Crystal, Symmetry, System, Method, Result, measured
Mg8PtGe2, "C2/m, No. 12", -, r2SCAN, mean Bader charge (Mg) 1.45 e; mean Bader charge (Pt) -5.07 e; mean Bader charge (Ge) -3.26 e, -
CuCo2Se4, "C2/m, No. 12", -, r2SCAN, states at the Fermi level per eV per atom of its element (Cu 3d) 0.29; states at the Fermi level per eV per atom of its element (Co 3d) 0.43; states at the Fermi level per eV per atom of its element (Se 4p) 0.40, -
Zn2SiO5, Imm2, -, r2SCAN, elastic constant (C44) 18.3 GPa; elastic constant (C55) 35.5 GPa; elastic constant (C66) 34.0 GPa, -
gadolinium ditelluride, "P4/nmm, No. 129", -, HSE06, computed band gap 0.00 eV, -
RbSiB3, "R-3m, No. 166", -, r2SCAN, energy of formation 0.00 eV per atom, -
In3Ga11, "Immm, No. 71", -, r2SCAN, absorption of a small sphere in water (400 to 700 nm) 3.3 μm²/μm³; absorption of a small sphere in water (700 to 1350 nm) 1.0 μm²/μm³, -
PtCo3Pd, "Imm2, No. 44", on the lattice of FeCo3Pd, PBEsol+DMFT, largest lasting moment of a d shell in the paramagnet 1.034 μB; largest instantaneous moment of a d shell 1.697 μB; mass enhancement of the quasiparticles 2.423, -
LiCu2BP2O8(OH)2, C2/c, -, r2SCAN, volume 9.7 Å³ per atom, "volume = 9.64 Å³/atom (296 K, diffraction)"
CaPt2Sn, P63/mmc, -, r2SCAN, states at the Fermi level 0.53 per eV per atom, -
Tl2Te2Se3, "C2/m, No. 12", -, r2SCAN+rVV10, wavelength (dip in reflectance) 520 nm; reflectance (dip in reflectance) 34 %, -
Pb5Au2O8, I4/mmm, -, HSE06, computed smallest direct gap 0.631 eV, -
V3C2As, P63/mmc, -, r2SCAN, net moment 0.08 μB per atom, -
cubic boron arsenide, -, "+2% uniaxial strain along [001], other dimensions held", DSH, computed band gap 1.75 eV, "unstrained BAs (zincblende, F-43m): band gap = 1.82 eV"
Ga3O3(AsO4), R3m, -, HSE06, computed least direct gap 4.73 eV, -
Rb2EuBr5, "Pnma, No. 62", -, r2SCAN+rVV10, other spins edge below the valence band top 0.12 eV; other spins edge above the conduction band bottom 4.43 eV, -
X2-yttrium monosilicate, -, "Si self-interstitial, in the growth that favours it most", r2SCAN with HSE06 band edges, formation energy with Fermi level in mid gap 2.04 eV, -